First-principles data

- BaSnS2 (Pm), for T = 300 K: r2SCAN+rVV10 phonon frequency below which 50% of the heat is carried for a grain size of 100 nm 58 cm-1, phonon frequency below which 90% of the heat is carried for a grain size of 100 nm 155 cm-1
- monoclinic lanthanum vanadate, Mo_V: r2SCAN with HSE06 band edges zero-phonon line for hole capture in charge state 0 4.04 eV, E_rel (h⁺ capture at q = 0) 1.15 eV, average phonon energy for hole capture in charge state 0 74 meV, lower bound on the Huang–Rhys factor S for hole capture in charge state 0 15.6, crossing-point barrier for nonradiative multiphonon hole capture by the center in charge state 0 1.81 eV, PL peak position for radiative hole capture by the 0 charge state 2.88 eV
- Ca2FeAsO6 (P4mm): r2SCAN+U electron occupation of the 3d subshell per iron atom 5.7, centroid of the occupied Fe 3d PDOS (E_VBM = 0) -5.46 eV, electron occupation of the 4s subshell per arsenic atom 0.6, centroid of the occupied As 4s PDOS (E_VBM = 0) -9.69 eV, electron occupation of the 4p subshell per arsenic atom 1.1, centroid of the occupied As 4p PDOS (E_VBM = 0) -5.87 eV
- BiScSe3 (P2_1/m), (10-1) slab, terminated by Se over Se and Sc: r2SCAN+rVV10 outward shift δz of outer Se atoms with respect to mid-slab 0.14 Å
- In2GaAl2Sb5 (Imm2): PET-OMat-S (machine-learned potential) formation energy from the elements -0.1 eV/atom
- NH4Fe(HPO3)2 (P6_3mc): HSE06 calculated band gap Eg 3.8 eV
- Ba4Ir3O10 (Cmce): HSE06 size of the largest magnetic moment inside any iridium atomic sphere 0.54 μ_B, size of the largest magnetic moment inside any oxygen atomic sphere 0.13 μ_B
- Mo4Al (I4/m): PBEsol average DOS within approximately ±0.2 eV of the Fermi level 0.561 states/eV per atom, isotropic shear modulus μ (Hill approximation) 113.3 GPa, Young's modulus (Voigt–Reuss–Hill average) 293.1 GPa, second-order elastic constant C11 382.2 GPa, second-order elastic constant C12 150.5 GPa, second-order elastic constant C13 169.8 GPa
- WNi6Al (P4/mmm): r2SCAN total DOS at the Fermi energy calculated with SOC 0.77 per eV per atom, cohesive energy including spin-orbit coupling 5.05 eV/atom
- calcium zirconium oxide (R-3c): r2SCAN formation energy from the elements -3.6 eV/atom; vs experimental value: CaZrO3 (Pnma): formation enthalpy -1767 kJ/mol (298 K, Kubaschewski's thermochemical tables)
- CaFeTi2N4 (Cmcm): r2SCAN formation energy from the elements -1.3 eV/atom
- Cs2FeVS4 (F222): r2SCAN+rVV10 maximum magnetic moment on an individual atom 3.18 μ_B, μ0M 0.00 T, E(lowest non-FM order) − E(FM) -94 meV per magnetic atom